{"formula": "hexagonal RbXeF₃", "sg": "P6₃/mmc", "xc": "HSE06 hybrid DFT", "calculated electronic band gap [eV]": 2.98}
{"formula": "orthorhombic CsTmCdTe₃", "sg": "Cmcm", "xc": "r2SCAN meta-GGA", "ΔHf [eV per atom]": -1.29}
{"formula": "hexagonal Ba₂Ga₂I", "sg": "P6₃/mmc", "xc": "r²SCAN+rVV10", "ΔHf [eV per atom]": -1.08}
{"formula": "hexagonal LaSb", "sg": "P6₃/mmc", "measured": "LaSb (Fm-3m): volume = 33.93 Å³/atom (diffraction)", "xc": "DFT (PBE)", "volume [Å³ per atom]": 36.4}